{"formula": "Li4Hf16Pd17Sn17", "sg": "I-4", "case": "element: Sn", "xc": "r2SCAN, harmonic, at constant volume", "lattice specific heat at 298 K in the harmonic approximation (r2SCAN) [J/(mol K)]": 1274}
{"formula": "RhCuAl₂", "sg": "P4/mmm", "xc": "PET-OMAD-S (machine-learned potential)", "lowest optical phonon frequency at Γ (imaginary shown as negative) [1/cm]": 133.3, "αV/3 (300 K) [ppm/K]": 14.53, "mode-averaged Grüneisen parameter at T = 300 K": 2.306, "Cp (300 K) [J/(mol K)]": 93.32, "entropy (298.15 K) [J/(mol K)]": 114.16}
{"formula": "chalcopyrite-type CuPN₂", "xc": "PBEsol, harmonic", "ratio of upper to lower edge frequency of the lowest phonon band gap (PBEsol, 1 if no gap)": 1.05, "phonon zero-point energy (ZPE) with the PBEsol functional [meV per atom]": 90.1, "vibrational entropy at 298 K (PBEsol) [J/(mol K)]": 64.0}
{"formula": "LiF", "experiment": "linear thermal expansion coefficient = 32.9 10⁻⁶/K (283 K), Grüneisen parameter = 1.6 (rock salt, single crystal, 300 K, from expansion, bulk modulus and heat capacity), heat capacity = 41.6 J/(mol K) (298 K), standard entropy = 35.65 J/(mol K) (rock-salt, 298 K)", "xc": "GGA-PBEsol", "αV/3 (300 K) [ppm/K]": 30.94, "mode-averaged Grüneisen parameter at T = 300 K": 1.658, "Cp (300 K) [J/(mol K)]": 42.14, "entropy (298.15 K) [J/(mol K)]": 34.98}
{"formula": "Li₈OF₃", "sg": "R3̄m", "xc": "PET-MAD, harmonic (on a structure that the potential relaxed and DFT didn't)", "upper edge divided by lower edge of the lowest-frequency gap in the phonon spectrum computed with a machine-learning force field (1 without a gap)": 1.02, "zero-point energy from a machine-learned potential [meV per atom]": 60.8, "MLIP vibrational entropy S_vib at 298 K [J/(mol K)]": 220, "harmonic heat capacity at 298 K by a learned potential [J/(mol K)]": 241}
{"formula": "CaPt₃As", "sg": "I4mm", "case": "element: Pt", "xc": "a learned potential, harmonic, on a structure that the potential relaxed and DFT didn't", "upper edge divided by lower edge of the lowest-frequency gap in the phonon spectrum computed with a machine-learning force field (1 without a gap)": 1.07, "zero-point energy from a machine-learned potential [meV per atom]": 26.7, "MLIP vibrational entropy S_vib at 298 K [J/(mol K)]": 188.5, "platinum phonon band centre from a machine-learned interatomic potential [1/cm]": 111, "rms displacement of Pt along one axis at 298 K from a machine-learned potential [Å]": 0.075}
{"formula": "RuP₂", "sg": "Pnnm", "xc": "PET-MAD, harmonic (on a structure that the potential relaxed and DFT didn't)", "upper edge divided by lower edge of the lowest-frequency gap in the phonon spectrum computed with a machine-learning force field (1 without a gap)": 1, "zero-point energy from a machine-learned potential [meV per atom]": 49.8, "MLIP vibrational entropy S_vib at 298 K [J/(mol K)]": 66.0, "harmonic heat capacity at 298 K by a learned potential [J/(mol K)]": 64.5}
{"formula": "NaInS₂", "sg": "R3̄m", "xc": "GGA-PBEsol", "entropy (298.15 K) [J/(mol K)]": 128.72}
{"formula": "hcp La", "sg": "P63/mmc", "experiment": "La (III): standard entropy = 13.7 cal/(mol K) (298 K); La (phase not stated): heat capacity = 27.1 J/(mol K) (298 K, column labelled Cv in source)", "xc": "GGA-PBEsol", "Cp (300 K) [J/(mol K)]": 26.13, "entropy (298.15 K) [J/(mol K)]": 61.47}
{"formula": "CaPrPdZn₃", "sg": "R3m", "xc": "a learned potential, quasi-harmonic to first order, at constant pressure, on a structure that the potential relaxed and DFT didn't", "heat capacity at constant pressure at 300 K by a learned potential [J/(mol K)]": 150.0}
{"formula": "Li2CaMgCl6", "sg": "C2/c", "xc": "PBEsol, harmonic, at constant volume", "constant-volume heat capacity at 298 K (PBEsol, harmonic approximation) [J/(mol K)]": 229}
{"formula": "RbTe4", "sg": "P21/c", "xc": "a learned potential, harmonic, at constant volume, on a structure that the potential relaxed and DFT didn't", "harmonic heat capacity at 298 K by a learned potential [J/(mol K)]": 122.5}
{"formula": "MgLu", "sg": "R3̄m", "xc": "GGA-PBEsol", "αV/3 (300 K) [ppm/K]": 14.29, "mode-averaged Grüneisen parameter at T = 300 K": 1.250, "Cp (300 K) [J/(mol K)]": 49.76, "entropy (298.15 K) [J/(mol K)]": 80.86}
{"formula": "Sc₄AsP₃", "sg": "Pm3̄m", "xc": "GGA-PBEsol", "αV/3 (300 K) [ppm/K]": 9.637, "mode-averaged Grüneisen parameter at T = 300 K": 1.460, "Cp (300 K) [J/(mol K)]": 180.56, "entropy (298.15 K) [J/(mol K)]": 196.24}
{"formula": "NbNi₂Be₃", "sg": "P6/mmm", "xc": "PBEsol, quasi-harmonic to first order, at constant pressure, with the electrons' part, if any", "isobaric heat capacity Cp at 300 K (PBEsol) [J/(mol K)]": 121.2}
{"formula": "RuCu₂Al₃", "sg": "P4/mmm", "xc": "GGA-PBEsol", "lowest optical phonon frequency at Γ (imaginary shown as negative) [1/cm]": 121.4, "αV/3 (300 K) [ppm/K]": 12.22, "mode-averaged Grüneisen parameter at T = 300 K": 1.976, "Cp (300 K) [J/(mol K)]": 138.66, "entropy (298.15 K) [J/(mol K)]": 165.12}
{"formula": "ZrWC₂", "sg": "P6̄m2", "xc": "GGA-PBEsol", "entropy (298.15 K) [J/(mol K)]": 71.92}
{"formula": "KGaAl", "sg": "P4/nmm", "xc": "PBEsol, harmonic, at constant volume", "constant-volume heat capacity at 298 K (PBEsol, harmonic approximation) [J/(mol K)]": 71.7}
{"formula": "half-Heusler NbIrGe", "case": "element: Ge", "xc": "PBEsol, harmonic, at constant volume", "constant-volume heat capacity at 298 K (PBEsol, harmonic approximation) [J/(mol K)]": 69.6}
{"formula": "CsCuCdSe₂", "sg": "I4̄m2", "case": "element: Cu", "xc": "PET-MAD, harmonic, at constant volume, on a structure that the potential relaxed and DFT didn't", "harmonic heat capacity at 298 K by a learned potential [J/(mol K)]": 122.0}
{"formula": "CsIrS₂", "sg": "P6₃/mmc", "xc": "r2SCAN, harmonic", "vibrational contribution to the entropy at 298 K using the r²SCAN functional [J/(mol K)]": 127.6, "r2SCAN minimum phonon frequency ω_min over cell-doubling modes (< 0 if imaginary) [1/cm]": 24, "highest zone-centre mode frequency from r²SCAN, neglecting LO–TO splitting [1/cm]": 343, "r²SCAN mean phonon frequency [1/cm]": 203, "zero-point energy (ZPE) calculated with r2SCAN [meV per atom]": 37.8, "r2SCAN most negative phonon frequency (0 if no imaginary modes) [1/cm]": 0}
{"formula": "KTaO₃", "sg": "Pm3̄m", "case": "at 6 GPa", "experiment": "KTaO3 (Pm-3m) at ambient pressure: heat capacity = 100 J/(mol K) (powder, 303.15 K, differential scanning calorimetry); KTaO3 (cubic perovskite, Pm-3m) at ambient pressure: linear thermal expansion coefficient = 6.7 10⁻⁶/K (single crystal), Grüneisen parameter = 1.4 (298 K)", "xc": "GGA-PBEsol", "lowest optical phonon frequency at Γ (imaginary shown as negative) [1/cm]": 119.3, "αV/3 (300 K) [ppm/K]": 3.652, "mode-averaged Grüneisen parameter at T = 300 K": 0.944, "Cp (300 K) [J/(mol K)]": 99.90, "entropy (298.15 K) [J/(mol K)]": 106.20}
{"formula": "InTaS₃I", "sg": "Cmc2₁", "xc": "PET-OMat, harmonic, on a structure that the potential relaxed and DFT didn't", "upper edge divided by lower edge of the lowest-frequency gap in the phonon spectrum computed with a machine-learning force field (1 without a gap)": 1.25, "zero-point energy from a machine-learned potential [meV per atom]": 33.2, "MLIP vibrational entropy S_vib at 298 K [J/(mol K)]": 222.0}
{"formula": "ScZrN₂", "sg": "R3̄m", "xc": "PBEsol, quasi-harmonic to first order, at constant pressure, with the electrons' part, if any", "isobaric heat capacity Cp at 300 K (PBEsol) [J/(mol K)]": 78.4}